| Element | Ionization energy (eV) |
|---|---|
| nickel (Ni) | 7.64 |
| zinc (Zn) | 9.39 |
| lead (Pb) | 7.42 |
| indium (In) | 5.79 |
| ruthenium (Ru) | 7.36 |
| antimony (Sb) | 8.61 |
| iron (Fe) | 7.90 |
| thulium (Tm) | 6.18 |
| manganese (Mn) | 7.43 |
| radium (Ra) | 5.28 |